Calculated properties

Crystal	Space group	System	Functional	Remark	Formation energy [eV per atom]	experiment
TiFe	Pm-3m	-	LAK	-	-0.07	formation enthalpy = -45 kJ/mol (at 298 K, by solution calorimetry)
CeSr2F8	No. 121	-	r2SCAN	-	-4.09	-
Pb3Sc4Ge5	No. 8	-	optPBE-vdW	-	-0.33	-
Tl2CsF7	No. 65	-	r2SCAN	-	-2.26	-
ScAl2B6	P6/mmm	-	r2SCAN	-	-0.34	-
Y4SnAsTe2	P2/m	-	r²SCAN+rVV10	-	-1.53	-
MgLiPSe4	No. 82	-	r²SCAN+rVV10	-	-0.77	-
HgAg5Ti	No. 129	-	r2SCAN	-	-0.01	-
Sr2GeO4	Ama2	-	r2SCAN	-	-2.69	-
Cs2MnAuBr6	I4/mmm	-	r²SCAN+U+rVV10	-	-1.27	-
Al3Co4Ta	No. 139	-	r2SCAN	-	-0.49	-
AlInAg2O2Se2	No. 1	-	optPBE-vdW	-	-1.00	-
WHfO5	No. 2	-	r²SCAN+rVV10	-	-2.96	-
Co3MnLa2P4	No. 115	-	LDA	doubtful: it includes the strain energy of another functional's geometry	-1.05	-
ZnAuCaBa	No. 38	-	r2SCAN	-	-0.49	-
chalcopyrite copper aluminum telluride	-	-	vdW-DF2	-	-0.45	-
NiPtGeSi	No. 25	-	SOGGA	-	-0.46	-
Sc2Ge2O7	Fd-3m	-	HSE06	-	-2.64	-
Hf6Zr2N	Fm-3m	-	MACE-MPA-0 (machine-learned potential)	-	-0.38	-
Pd5Ge	No. 12	-	r2SCAN	-	-0.31	-
Co2SrGeP	No. 107	-	BLYP	doubtful: it includes the strain energy of another functional's geometry	-0.55	-
Ni4ZrGe2	No. 136	-	r2SCAN	-	-0.47	-
vanadium(V) oxide (V2O5)	No. 11	nonmagnetic calculation	r²SCAN+rVV10	-	-2.48	V2O5 (Pmmn): formation enthalpy = -2.2969 eV/atom (298 K)
Rb3NaPa3Se8	R-3m	-	r²SCAN+rVV10	-	-1.58	-
wurtzite-stannite copper cadmium germanium sulfide	No. 31	-	rev-vdW-DF2	-	-0.45	-
TmK3F6	No. 14	-	r2SCAN	-	-3.62	-
Zn2AuSc2	No. 107	-	r2SCAN	-	-0.54	-
Ti1−xZrx (x = 0.5)	No. 194	random solid solution	r2SCAN	-	0.07	-
Fe5Si3	No. 65	nonmagnetic calculation	r2SCAN	-	-0.02	Fe5Si3 (P63/mcm): formation enthalpy = -245 kJ/mol (298 K)
AgRh2Mg6	No. 136	-	r2SCAN	-	-0.30	-
RbFeC2O6	No. 148	-	r²SCAN+U	-	-1.74	-
GaGePN4	R3	-	HSE06	-	-0.40	-